First-principles data

With DFT (PBEsol), we obtain for hexagonal TeZn (P63mc, #186) (at a pressure of 6 GPa) a lattice constant a of 4.141 Å, a lattice constant c of 6.841 Å, a density of 6.310 g/cm³, a mean distance to the nearest neighbour of 2.545 Å, a shortest distance from Zn to its first shell of neighbours of 2.545 Å and a longest distance from Zn to its first shell of neighbours of 2.547 Å. When TeZn (cubic, F-43m) at ambient pressure is measured, the density is 5.636 g/cm³ (single crystal, 298 K). When TeZn (wurtzite, P63mc) at ambient pressure is measured, a = 4.31, c = 7.09 Å (298 K).
With DFT (PBE), we obtain for Br substituting for Cl in a sheet of ScCl3 (1 in 24) a lattice constant a of 6.507 Å, a height between the outermost atoms of 3.067 Å, a mean distance from the doped site to its 2 nearest neighbours of 2.662 Å and a change in area per atom of 0.413 %.
Calculations on Nb3Sb (Pm-3n, #223) (at a pressure of 6 GPa) with DFT (PBEsol) yield a lattice constant a of 5.184 Å, a density of 9.544 g/cm³, a mean distance to the nearest neighbour of 2.669 Å, a shortest distance from Nb to its first shell of neighbours of 2.592 Å, a longest distance from Nb to its first shell of neighbours of 3.175 Å and a change in volume of -2.962 %. Experiment gives Nb3Sb (A15, Pm-3n) at ambient pressure a = 5.262 Å. Experiment gives Nb3Sb (β-W, Pm-3n) at ambient pressure a density of 9.126 g/cm³.
Calculations on Ca2GeN4Ti (I-4, #82) (ε_biax = -2% in the (001) plane) with DFT (PBEsol) yield a lattice constant a of 5.266 Å, a lattice constant c of 7.959 Å, a density of 3.862 g/cm³, a mean distance to the nearest neighbour of 2.002 Å, a shortest distance from Ti to its first shell of neighbours of 1.911 Å and a longest distance from Ti to its first shell of neighbours of 1.911 Å.
Calculations on AuCu3-type In3Y (Pm-3m, #221) with DFT (PBEsol) yield a lattice constant a of 4.565 Å, a density of 7.562 g/cm³ and a mean distance to the nearest neighbour of 3.228 Å. In experiments on it, a = 4.594 Å (300 K, X-ray diffraction).
Calculations on a F_C center in hexagonal CW (-1.5% (0001) epitaxial strain, dopant fraction 1/18) with DFT (PBEsol) yield a lattice constant a of 2.858 Å, a lattice constant c of 2.865 Å, a mean distance from the doped site to its 6 nearest neighbours of 2.259 Å and a change in volume per atom of 0.631 %.
Calculations on a sheet of ZrTe2 with PBE+D3(BJ) yield a lattice constant a of 3.890 Å, a mean distance to the nearest neighbour of 2.898 Å and a height between the outermost atoms of 3.662 Å.
With DFT (PBEsol), we obtain for CdTe2Zn (I-42d, #122) a lattice constant a of 6.295 Å, a lattice constant c of 12.47 Å, a density of 5.818 g/cm³, a mean distance to the nearest neighbour of 2.677 Å and a mean distance from Zn to its 4 nearest neighbours of 2.633 Å.
With DFT (PBE), we obtain for NiAs-type PtSb a lattice constant a of 4.226 Å and a lattice constant c of 5.537 Å. Experiment gives it a = 4.13 Å (NiAs type, X-ray diffraction).
Calculations on ZrO2 (P42/nmc) (at 3 GPa) with DFT (PBEsol) yield a lattice constant a of 3.572 Å, a lattice constant c of 5.138 Å, a density of 6.241 g/cm³, a mean distance to the nearest neighbour of 2.076 Å, a shortest distance from O to its first shell of neighbours of 2.076 Å and a longest distance from O to its first shell of neighbours of 2.076 Å. In experiments on ZrO2 (tetragonal, P42/nmc) at ambient pressure, a = 5.11 Å (face-centred fluorite-type cell) and the density is 6.1 g/cm³.
Calculations on hawleyite (CdS) (ε_biax = -2.25% in the (111) plane) with DFT (PBEsol) yield a lattice constant a of 5.788 Å, a density of 4.955 g/cm³, a mean distance to the nearest neighbour of 2.506 Å, a shortest distance from Cd to its first shell of neighbours of 2.506 Å, a longest distance from Cd to its first shell of neighbours of 2.511 Å and a strain normal to the (111) plane of 2.048 %. As measured, unstrained CdS (cubic, F-43m) has a density of 4.82 g/cm³. As measured, unstrained CdS (β (cubic), F-43m) has a = 5.818 Å.
With DFT (PBEsol), we obtain for β-AlLi (Fd-3m, #227) a lattice constant a of 6.320 Å, a density of 1.785 g/cm³, a mean distance to the nearest neighbour of 2.736 Å, a shortest distance from Li to its first shell of neighbours of 2.736 Å and a longest distance from Li to its first shell of neighbours of 2.736 Å. In experiments on it, a = 6.373 Å (cubic) and the density is 1.725 g/cm³ (δ, cubic).
With DFT (PBEsol), we obtain for B2 TiRu (Pm-3m) a lattice constant a of 3.044 Å, a density of 8.766 g/cm³, a mean distance to the nearest neighbour of 2.636 Å, a shortest distance from Ti to its first shell of neighbours of 2.636 Å and a longest distance from Ti to its first shell of neighbours of 2.636 Å. In the lab, it shows a = 3.06 Å.
Calculations on wurtzite SZn (P63mc, #186) (ε_biax = +1% in the (0001) plane) with DFT (PBEsol) yield a lattice constant a of 3.819 Å, a lattice constant c of 6.168 Å, a density of 4.154 g/cm³, a mean distance to the nearest neighbour of 2.327 Å, a shortest distance from S to its first shell of neighbours of 2.327 Å and a longest distance from S to its first shell of neighbours of 2.331 Å. Experimentally, unstrained SZn (wurtzite 2H, P63mc) has a = 3.82, c = 6.26 Å (synthetic) and a density of 4.09 g/cm³ (X-ray density).
Calculations on NaCl-type BrK with DFT (PBEsol) yield a lattice constant a of 6.527 Å, a density of 2.842 g/cm³ and a mean distance to the nearest neighbour of 3.264 Å. When BrK (Fm-3m) is measured, a = 6.6 Å (NaCl type, 298 K) and the density is 2.75 g/cm³ (rocksalt).
With DFT (PBEsol), we obtain for ScAuO2 (P63/mmc) a lattice constant a of 3.213 Å, a lattice constant c of 12.13 Å, a density of 8.392 g/cm³ and a mean distance to the nearest neighbour of 2.053 Å.
With PBE+D3(BJ), we obtain for S4TaW (P-3m1, #164) a lattice constant a of 3.228 Å and a lattice constant c of 24.10 Å.
Calculations on GeSi2 (I-4m2, #119) with DFT (PBEsol) yield a lattice constant a of 3.902 Å, a lattice constant c of 16.55 Å, a density of 3.397 g/cm³ and a mean distance to the nearest neighbour of 2.382 Å.
Calculations on Cs2I6Te (Fm-3m, #225) with DFT (r2SCAN) yield a lattice constant a of 11.90 Å, a density of 4.556 g/cm³, a mean distance to the nearest neighbour of 3.235 Å, a shortest distance from Te to its first shell of neighbours of 2.957 Å and a longest distance from Te to its first shell of neighbours of 2.957 Å. Experiment gives Cs2I6Te (Fm-3m) a = 11.72 Å (cubic) and a density of 4.7 g/cm³ (cubic).
Calculations on Al4TaTi (Amm2, #38) (-1% strain applied along the [010] axis) with DFT (PBEsol) yield a lattice constant a of 3.982 Å, a lattice constant b of 3.859 Å, a lattice constant c of 12.17 Å, a density of 5.978 g/cm³, a mean distance to the nearest neighbour of 2.703 Å and a shortest distance from Ta to its first shell of neighbours of 2.717 Å.
With DFT (PBEsol), we obtain for W (Im-3m, #229) a lattice constant a of 3.154 Å, a density of 19.45 g/cm³, a mean distance to the nearest neighbour of 2.732 Å, a shortest distance from W to its first shell of neighbours of 2.732 Å and a longest distance from W to its first shell of neighbours of 2.732 Å. In experiments on W (Im-3m), a = 3.16 Å (bcc, 298 K) and the density is 19.3 g/cm³ (cubic).
With DFT (PBEsol), we obtain for C2SiTi (P-4m2, #115) a lattice constant a of 3.170 Å, a lattice constant c of 9.233 Å, a density of 3.579 g/cm³ and a mean distance to the nearest neighbour of 1.939 Å.
Calculations on rutile F2Mg (at a pressure of 2 GPa) with DFT (PBEsol) yield a lattice constant a of 4.603 Å, a lattice constant c of 3.046 Å, a density of 3.205 g/cm³, a mean distance to the nearest neighbour of 1.972 Å, a shortest distance from Mg to its first shell of neighbours of 1.972 Å and a longest distance from Mg to its first shell of neighbours of 1.991 Å. Experiment gives F2Mg (rutile, P42/mnm) at ambient pressure a = 4.64, c = 3.06 Å. Experiment gives F2Mg (sellaite, P42/mnm) at ambient pressure a density of 3.18 g/cm³.
With DFT (PBEsol), we obtain for AlB2-type B2Mg (P6/mmm, #191) a lattice constant a of 3.066 Å, a lattice constant c of 3.489 Å, a density of 2.684 g/cm³ and a mean distance to the nearest neighbour of 2.009 Å. In the lab, it shows a = 3.084, c = 3.522 Å (AlB2 type) and a density of 2.62 g/cm³ (X-ray density).